Reported measurements

As measured, SiO2 (C2/m, Z = 24, 240 K, diffraction) is found to have a conventional cell volume of 1407 Å³.
As measured, Pb5(AsO3)3Cl (finnemanite, P63/m, Z = 2) is found to have a conventional cell volume of 651 Å³.
As measured, ThSi2 (α, ThSi2 type, I41/amd, 12 atoms per cell) is found to have a conventional cell volume of 245.8 Å³.
As measured, Sr2CoAg2(SeO)2 (I4/mmm, 18 atoms per cell, 298 K, powder neutron diffraction) is found to have a conventional cell volume of 326.9 Å³.
As measured, NaTcO4 (scheelite type, I41/a, Z = 4) is found to have a conventional cell volume of 338.5 Å³.
As measured, BMo2 (I4/mcm, Z = 4, diffraction) is found to have a conventional cell volume of 145.8 Å³.
As measured, NaInBr4 (P212121, 24 atoms per cell, diffraction) is found to have a conventional cell volume of 787.2 Å³.
As measured, Co2FeSi (full-Heusler L2_1, Fm-3m, 16 atoms per cell) is found to have a conventional cell volume of 181.3 Å³.
Ba3Sn5 (Cmcm, 32 atoms per cell, diffraction) was studied experimentally, and its conventional cell volume equals 1104 Å³.
As measured, Sm3Re2O9 (P-1, 28 atoms per cell, diffraction) is found to have a conventional cell volume of 362.6 Å³.
As measured, C10H9 (C2, 76 atoms per cell, 130 K, diffraction) is found to have a conventional cell volume of 696.1 Å³.
As measured, ScNi2Sn (Fm-3m, Z = 4, diffraction) is found to have a conventional cell volume of 241.6 Å³.
As measured, LaRu2 (Fd-3m, 24 atoms per cell, powder, 293 K, X-ray diffraction) is found to have a conventional cell volume of 457.2 Å³.
AlMg3Pt2 (ordered NiTi2 type, Fd-3m, 96 atoms per cell) was studied experimentally, and its conventional cell volume equals 1644 Å³.
As measured, Re (hexagonal, P63/mmc, 2 atoms per cell) is found to have a conventional cell volume of 29.38 Å³.
As measured, NiH4I2O8 (Pbca, Z = 4, diffraction) is found to have a conventional cell volume of 736 Å³.